Calculated properties

When Au₄Ge₂Bi₃ [No. 2] is calculated with DFT (r2SCAN), the energy above the ground-state hull is 77 meV per atom, the cohesive energy per atom is 3.08 eV/atom, the density of states at the Fermi level is 0.38 per eV per atom, the bare electronic specific heat coefficient γ is 8.10 mJ/(mol K²), the density is 12.57 g/cm³ and the ΔEf with SOC is 0.091 eV/atom.
When Ag₂ZnI₄ [No. 227] (element: Ag) is calculated with r2SCAN+rVV10, harmonic, at constant volume, the r2SCAN harmonic phonon heat capacity at 298 K is 172.2 J/(mol K).
When Mn₂HfTe₄ [No. 12] is calculated with r2SCAN+rVV10, the CV at 50 K is 84.7 J/(mol K), the CV at 100 K is 140.0 J/(mol K), the CV at 200 K is 164.5 J/(mol K), the CV at 298 K is 170.1 J/(mol K), the CV at 600 K is 173.6 J/(mol K) and the CV at 1000 K is 174.3 J/(mol K).
When LiIrNiGa [No. 216] is calculated with PBEsol+DMFT, the electronic specific heat coefficient Cel/T is 4.136 mJ/(mol K²).
Experimentally, Nb0.75Sb0.25 (alloy, Pm-3n) has a heat capacity of 24.45 J/(mol K) (300 K, heat-pulse calorimetry). When Nb₃Sb [No. 223] is calculated with DFT (r2SCAN), the CV at 50 K is 22.4 J/(mol K), the CV at 100 K is 61.6 J/(mol K), the CV at 200 K is 87.6 J/(mol K), the CV at 298 K is 94.0 J/(mol K), the CV at 600 K is 98.4 J/(mol K) and the CV at 1000 K is 99.2 J/(mol K).
When V₈WMo₄ [No. 8] is calculated with DFT (r2SCAN), the energy above the ground-state hull is 76 meV per atom, the cohesive energy per atom is 5.25 eV/atom, the density of states at the Fermi level is 0.92 per eV per atom, the bare electronic specific heat coefficient γ is 28.2 mJ/(mol K²), the density is 8.75 g/cm³ and the ΔEf with SOC is -0.029 eV/atom.
We ran r2SCAN+U on Ba₂YFeO₅ [No. 14] and found that its CV at 50 K is 47.7 J/(mol K), its CV at 100 K is 104.4 J/(mol K), its CV at 200 K is 163.8 J/(mol K), its CV at 298 K is 189.0 J/(mol K), its CV at 600 K is 214.2 J/(mol K) and its CV at 1000 K is 220.5 J/(mol K).
We ran PBEsol+DMFT on Ca₂CuF₈ [No. 12] and found that its electronic specific heat coefficient Cel/T is 43.13 mJ/(mol K²).
We ran a learned potential, harmonic, on a structure that the potential relaxed and DFT didn't on CaZn₁₂ [No. 139] and found that its edge ratio ν_high/ν_low of the lowest-lying vibrational band gap predicted by an ML potential (1 for a gapless spectrum) is 1, its ZPE (MLIP) is 23.9 meV per atom and its harmonic lattice entropy at 298 K from ML force field phonons is 514 J/(mol K).
We ran PBEsol+DMFT on Nb₃B₂ [No. 127] (uniaxial strain ∥ [110]: +1%) and found that its electronic specific heat coefficient Cel/T is 3.230 mJ/(mol K²).
Experiment gives Co2B (I4/mcm) a Sommerfeld coefficient of 13.401 mJ/(mol K²). We ran PBEsol+DMFT on Co₂B [No. 140] and found that its electronic specific heat coefficient Cel/T is 32.40 mJ/(mol K²).
When PdCuAu5 [Cmmm] is calculated with DFT (r2SCAN), the energy above the ground-state hull is 101 meV per atom, the cohesive energy per atom is 3.56 eV/atom, the density of states at the Fermi level is 0.31 per eV per atom, the bare electronic specific heat coefficient γ is 5.11 mJ/(mol K²), the density is 15.41 g/cm³ and the ΔEf with SOC is 0.021 eV/atom.
When CoCuAuNi₂ [No. 99] (superlattice with 1/1 periodicity) is calculated with PBEsol+DMFT, the electronic specific heat coefficient Cel/T is 86.65 mJ/(mol K²).
When Rh₂PtInB [No. 123] is calculated with DFT (r2SCAN), the energy above the ground-state hull is 28 meV per atom, the cohesive energy per atom is 5.47 eV/atom, the density of states at the Fermi level is 0.11 per eV per atom, the bare electronic specific heat coefficient γ is 1.25 mJ/(mol K²), the density is 12.29 g/cm³ and the ΔEf with SOC is -0.428 eV/atom.
We ran PBEsol+DMFT at 600 K with a fixed double counting on TiV₅Ga₂ [No. 115] (double counting: fixed, bands: pbesol, kelvin: 600) and found that its minimum of the magnetic-ion character at the VBM and at the CBM (DMFT, 0 if gapless or if the gap is set by a wide band) is 0.00 % and its electronic heat capacity coefficient by DMFT is 58.4 mJ/(mol K²).
When Sc3C4 [P4/m] is calculated with a learned potential, harmonic, at constant volume, without any electrons' part, on a structure that the potential relaxed and DFT didn't, the harmonic heat capacity at 298 K by a learned potential is 124.6 J/(mol K).
When HfMoS₂Te₂ [No. 156] is calculated with PBEsol+DMFT, the electronic specific heat coefficient Cel/T is 5.088 mJ/(mol K²).
We ran DFT (r2SCAN) on MgSn₃ [No. 194] and found that its energy above the ground-state hull is 199 meV per atom, its cohesive energy per atom is 2.77 eV/atom, its density of states at the Fermi level is 0.48 per eV per atom, its bare electronic specific heat coefficient γ is 4.52 mJ/(mol K²), its density is 6.19 g/cm³ and its ΔEf with SOC is 0.106 eV/atom.
When AuZn₃ alloyed with Pb at 7 of 24 Zn positions is calculated with DFT (r2SCAN) (remark: it fails the test of stability), the volume change on formation from the elements is 4.71 %, the formation enthalpy ΔHf is -0.0750 eV/atom and the energy relative to competing phases is 0.0741 eV/atom.
We ran DFT (LDA) on Mg₃BN₃ [No. 123] and found that its entropy at 298.15 K is 104.58 J/(mol K).
Measurements on TaN (hexagonal) find a standard entropy of 10.2 cal/(mol K) (298 K). When TaN [No. 189] is calculated with a learned potential, harmonic, on a structure that the potential relaxed and DFT didn't, the edge ratio ν_high/ν_low of the lowest-lying vibrational band gap predicted by an ML potential (1 for a gapless spectrum) is 2.2, the ZPE (MLIP) is 75.4 meV per atom and the harmonic lattice entropy at 298 K from ML force field phonons is 35.8 J/(mol K).
When Ta₄GaGeC₂ [No. 187] is calculated with DFT (r2SCAN), the energy above the ground-state hull is 23 meV per atom, the cohesive energy per atom is 7.26 eV/atom, the density of states at the Fermi level is 0.34 per eV per atom, the bare electronic specific heat coefficient γ is 6.40 mJ/(mol K²), the density is 13.04 g/cm³ and the ΔEf with SOC is -0.545 eV/atom.
When Cu₃Au₄ [No. 139] is calculated with DFT (r2SCAN), the energy above the ground-state hull is 22 meV per atom, the cohesive energy per atom is 3.65 eV/atom, the density of states at the Fermi level is 0.28 per eV per atom, the bare electronic specific heat coefficient γ is 4.62 mJ/(mol K²), the density is 15.52 g/cm³ and the ΔEf with SOC is -0.033 eV/atom.
We ran PBEsol+DMFT at 600 K with a fixed double counting on florenskyite (TiFeP) and found that its minimum of the magnetic-ion character at the VBM and at the CBM (DMFT, 0 if gapless or if the gap is set by a wide band) is 0.00 % and its electronic heat capacity coefficient by DMFT is 17.4 mJ/(mol K²).